1. KPdBr4F (space group P4/mcc): r²SCAN+rVV10 mean atomic volume 27.1 Å3/atom
2. rocksalt TaC (space group Fm-3m), under biaxial strain of +1.6% in the (001) plane: PBEsol mean atomic volume 11.2 Å3/atom [experimental value: unstrained TaC (Fm-3m): volume = 11.04 Å³/atom (diffraction)]
3. Mo2ScTlO8 (space group P-3m1): r²SCAN+rVV10 mean atomic volume 17.6 Å3/atom
4. Cs2Hg2InPb (space group C2/m): r2SCAN mean atomic volume 35.9 Å3/atom